As1 In1 Se1 (space group Pnma), conduction electrons
functional: r²SCAN+SOC
remark: The undoped crystal's own electrons and holes change the coefficient by 10 μV/K or more up to 10¹⁸ per cm³ at 900 K, and the second set's often at heavier doping and lower temperature too. Those values hang on the gap, and on giving electrons and holes the same relaxation time. r2SCAN usually makes a gap too narrow. HSE06 gives these bands a gap of 1.22 eV
Seebeck coefficient at 900 K (doping 1e+18 per cm³): -501 μV/K
Seebeck coefficient at 900 K (doping 1e+19 per cm³): -333 μV/K
Seebeck coefficient at 900 K (doping 1e+20 per cm³): -158 μV/K

As1 B2 K1 O6 (space group R-3)
functional: SevenNet-0 (machine-learned potential)
shear modulus (Hill average): 37.96 GPa
Young's modulus (Hill average): 93.94 GPa
elastic constant C11: 205.0 GPa
elastic constant C12: 28.04 GPa
elastic constant C13: 28.08 GPa
elastic constant C33: 55.12 GPa

Pd2 Si1 Sn1 Sr1 (space group P4/nmm)
functional: r2SCAN
mean Bader basin volume (Sr): 18.1 Å³
mean Bader basin volume (Pd): 22.5 Å³
mean Bader basin volume (Sn): 23.7 Å³
mean Bader basin volume (Si): 16.4 Å³

SrMg2N2 (0001) on top of In2Se3 (10-10)
functional: r²SCAN+rVV10 with HSE06 band edges
valence offset (film less substrate): 0.35 eV
conduction offset (film less substrate): 1.43 eV

non-crystalline SiO (atomic ratio Si:O = 33.3:66.7), Au_Si center, mean over sites
functional: r2SCAN
remark: the same calculation in HSE06 failed its lab check; a learned potential made the glass
transition level above valence band (0/-1): 1.68 eV
transition level above valence band (-1/-2): 4.78 eV

MnGa2Se4 (space group I-4)
functional: r2SCAN
largest spin moment within a sphere: 4.30 μB
measured: ordered moment = 4.8 μB (for Mn, neutron powder diffraction at 4.2 and 3 K)

C16H12F3NO2 (space group P-1)
functional: r²SCAN+rVV10
electrons per atom (filled shells, N 2p): 1.8
band centre from the valence band top (filled shells, N 2p): -8.55 eV
electrons per atom (filled shells, F 2p): 5.1
band centre from the valence band top (filled shells, F 2p): -6.42 eV

Pt1 S2 (space group Pbca)
functional: r²SCAN+SOC
valence spin splitting: 0.00 meV
valence spin splitting coefficient α: 0.00 eV Å
conduction spin splitting: 0.00 meV
conduction spin splitting coefficient α: 0.00 eV Å

Co1 Hf1 Sc2 (space group Pnma)
functional: r2SCAN
volume: 19.9 Å³/atom

Au2 Ba1 O4 (space group I41/a), v_Au center, in equilibrium with the phases into which the crystal would decompose
functional: r²SCAN with HSE06 band edges
formation energy with Fermi level at valence band top (charge +1): 3.06 eV
formation energy with Fermi level at valence band top (charge 0): 4.03 eV
formation energy with Fermi level at valence band top (charge -1): 5.63 eV
formation energy with Fermi level at valence band top (charge -2): 7.90 eV
formation energy with Fermi level at valence band top (charge -3): 10.22 eV

Ga1 In3 S2 Se2 (space group R3m), +2% biaxial strain in the (0001) plane, other dimensions held
functional: PET-OMat-S+D3(BJ) (machine-learned potential)
lowest optical phonon at the zone centre (negative if imaginary): 17.61 cm⁻¹

Bi1 Zr2 (space group C2/m)
functional: r2SCAN
field gradient Vzz (Bi): 8.58 ×10²¹ V/m²
field gradient's asymmetry (Bi): 0.20
quadrupole coupling size (Bi): 87.6 MHz
highest NQR line (Bi): 14.5 MHz

Ba3 Be1 N2 O1 (space group P4/mmm)
functional: HSE06
computed band gap: 1.47 eV

Br1 Cu1 Er1 O6 Te2 (space group P21/c)
functional: r²SCAN shifted to the HSE06 gap
remark: 4f levels left out
onset of direct absorption at 1 per μm: 3.54 eV
computed onset above band gap: 0.07 eV
onset of direct absorption at 10 per μm: 3.62 eV
direct absorption at 589 nm: 0.00 per μm
efficiency of an ideal solar cell 0.5 μm thick by direct absorption: 1.0 %

Ba2 N2 Zn1 (space group I4/mmm)
functional: AMSET without the carriers' screening of phonons (r²SCAN's bands fitted to HSE06's, with spin-orbit coupling)
share of polar phonons in the pure crystal's scattering of electrons at 300 K: 96 %
ratio of the best axis's peak power factor with electrons at 300 K by AMSET to the worst axis's at that doping: 2.6
peak power factor with electrons at 300 K by AMSET along the best axis: 6.0 μW/(cm K²)
conductivity with 10¹⁹ electrons per cm³ at 300 K by AMSET: 26 S/cm
mobility with 10¹⁹ electrons per cm³ at 300 K by AMSET: 16 cm²/(V s)

Y2CoSi2 (space group C2/m), (010) surface, 6.1 Å film
functional: PBEsol
density of states within about 0.2 eV of the Fermi level: 0.953 states/eV per atom
largest spin moment on one atom: 0.000 μB

Rh1 S6 Sc3 (space group R-3)
functional: vdW-DF2
elastic Debye temperature: 412.5 K

ordered Pt3In0.5Ga0.5 (space group P4/mmm)
functional: r2SCAN
field gradient Vzz (In): 1.61 ×10²¹ V/m²
field gradient's asymmetry (In): 0.00
quadrupole coupling size (In): 30.0 MHz
highest NQR line (In): 5.01 MHz
field gradient Vzz (Ga): -0.78 ×10²¹ V/m²
field gradient's asymmetry (Ga): 0.00

Al1 Mg2 Na1 S3 Se1 (space group Cm), +2% biaxial strain in the (010) plane, other dimensions held
functional: HSE06+BSE
refractive index at 589 nm with excitons: 2.309

Ge1 Mg2 N4 Si1 (space group Pmn21), Al_Ge center
functional: r²SCAN with HSE06 band edges
remark: further charges may be stable
emission width at 300 K (electron capture at charge 0): 0.54 eV

Al4 Pd8 Y1 (space group I4/mmm)
functional: r2SCAN
nearest neighbours (Pd–Al): 2.57 Å
nearest neighbours (Y–Pd): 2.94 Å

LuMn4CuBe9As10 (space group Cm)
functional: r2SCAN
computed band gap: 0.20 eV

Nb1 Ru1 Ta2 (space group Fm-3m)
functional: r2SCAN
states at Fermi level with spin-orbit coupling: 0.58 per eV per atom
cohesive energy with spin-orbit coupling: 7.17 eV/atom

Ba5 Bi2 O1 S1 (space group P4/mmm)
functional: r2SCAN
energy of formation: -1.80 eV/atom